{"compound": "HfMoN2", "space_group": "P-6m2", "method": "SevenNet-0 (machine-learned potential)", "average volume per atom [Å^3/atom]": 10.7}
{"compound": "CuNbO₃F", "space_group": "P1̄, No. 2", "method": "DFT-r2SCAN", "average volume per atom [Å^3/atom]": 12.5, "measured": "volume = 12.44 Å³/atom (diffraction)"}
{"compound": "hexagonal WC", "space_group": "P6̄m2, No. 187", "method": "DFT-r2SCAN", "average volume per atom [Å^3/atom]": 10.4, "measured": "volume = 10.38 Å³/atom (300 K, diffraction)"}
{"compound": "HfSiC2", "space_group": "P-4m2", "system": "-2% uniaxial strain along [100]", "method": "PET-OMat-S+D3(BJ) (machine-learned potential)", "average volume per atom [Å^3/atom]": 12.8}
{"compound": "LiNbTeO₅", "space_group": "P2₁, No. 4", "method": "DFT-r2SCAN", "average volume per atom [Å^3/atom]": 13.7}
{"compound": "D022 TaAl₃", "system": "at 9 GPa", "method": "PET-MAD-S 1.6 (machine-learned potential)", "average volume per atom [Å^3/atom]": 14.7, "measured": "TaAl3 (I4/mmm) at ambient pressure: volume = 15.75 Å³/atom (293 K, diffraction)"}
{"compound": "WTaN₂", "space_group": "P3m1, No. 156", "method": "DFT-r2SCAN", "average volume per atom [Å^3/atom]": 12.4}
{"compound": "delafossite CuAlO2", "space_group": "R-3m", "method": "DFT-PBE", "average volume per atom [Å^3/atom]": 10.3, "measured": "volume = 10.04 Å³/atom (diffraction)"}
{"compound": "CoMoN₂", "space_group": "P6₃/mmc, No. 194", "method": "DFT-r2SCAN", "average volume per atom [Å^3/atom]": 9.5}
{"compound": "fluorite-type PtSn₂", "method": "PW91", "average volume per atom [Å^3/atom]": 23.5, "measured": "volume = 22.19 Å³/atom (diffraction)"}
{"compound": "RhAgCu₂", "space_group": "P4/mmm, No. 123", "method": "AM05", "average volume per atom [Å^3/atom]": 13.2}
{"compound": "A15 Mo₃Al", "space_group": "Pm3̄n, No. 223", "system": "at 6 GPa", "method": "DFT (LDA)", "average volume per atom [Å^3/atom]": 14.2}
{"compound": "Pb2TeS", "space_group": "P4/mmm", "method": "DFT-PBEsol", "average volume per atom [Å^3/atom]": 29.9}
{"compound": "ZrNI", "space_group": "C2/c", "method": "r²SCAN+rVV10", "average volume per atom [Å^3/atom]": 24.7}
{"compound": "NaN₃", "space_group": "R3̄m, No. 166", "system": "at 10 GPa", "method": "PET-OMAD-S (machine-learned potential)", "average volume per atom [Å^3/atom]": 11.3}
{"compound": "HfC₂", "space_group": "P6/mmm, No. 191", "method": "MACE-MPA-0 (machine-learned potential)", "average volume per atom [Å^3/atom]": 9.2}
{"compound": "SnGe", "space_group": "F-43m", "system": "-3% biaxial strain in the (001) plane", "method": "DFT-PBEsol", "average volume per atom [Å^3/atom]": 27.6}
{"compound": "Al₂NP", "space_group": "P3m1, No. 156", "method": "DFT (LDA)", "average volume per atom [Å^3/atom]": 14.7}
{"compound": "NaCr₂Cl₆", "space_group": "P1, No. 1", "method": "r²SCAN+U", "average volume per atom [Å^3/atom]": 22.5}
{"compound": "Y3H4Cl2", "space_group": "P-3m1", "method": "DFT-PBE", "average volume per atom [Å^3/atom]": 17.6}
{"compound": "2H-ZnS", "system": "-0.75% biaxial strain in the (0001) plane", "method": "DFT-PBE", "average volume per atom [Å^3/atom]": 20.0, "measured": "unstrained ZnS (P63mc): volume = 19.81 Å³/atom (diffraction)"}
{"compound": "Mn₂TiRuO₆", "space_group": "R3, No. 146", "method": "DFT-r2SCAN", "average volume per atom [Å^3/atom]": 10.6}
{"compound": "KZn₂ReN₄", "space_group": "I4̄2m, No. 121", "method": "DFT-r2SCAN", "average volume per atom [Å^3/atom]": 13.6}
{"compound": "MgGeN₂", "space_group": "P3m1, No. 156", "system": "+1.5% biaxial strain in the (0001) plane", "method": "DFT-PBEsol", "average volume per atom [Å^3/atom]": 12.2}
{"compound": "Li₂Mg₅Hf₁₀N₁₆", "space_group": "R3̄m, No. 166", "method": "DFT-r2SCAN", "average volume per atom [Å^3/atom]": 11.1}
{"compound": "LaRh₂Si₂", "space_group": "I4/mmm, No. 139", "method": "DFT-PBEsol", "average volume per atom [Å^3/atom]": 17.1}
{"compound": "MgLu₂TiO₆", "space_group": "P4/mmm, No. 123", "method": "DFT-r2SCAN", "average volume per atom [Å^3/atom]": 11.1}
{"compound": "LiNbO₂F₂", "space_group": "I4̄m2, No. 119", "method": "r²SCAN+rVV10", "average volume per atom [Å^3/atom]": 11.9}
{"compound": "La4Mg2NiAl3", "space_group": "Immm", "method": "DFT-r2SCAN", "average volume per atom [Å^3/atom]": 27.1}
{"compound": "MnRuAl", "space_group": "P3m1", "method": "DFT-r2SCAN", "average volume per atom [Å^3/atom]": 13.4}
{"compound": "Li₃Zn₃Si", "space_group": "P3̄m1, No. 164", "method": "r²SCAN+rVV10", "average volume per atom [Å^3/atom]": 14.7}
{"compound": "InGaAl₂Sb₄", "space_group": "P4̄m2, No. 115", "system": "-1% uniaxial strain along [110]", "method": "DFT-PBE", "average volume per atom [Å^3/atom]": 31.5}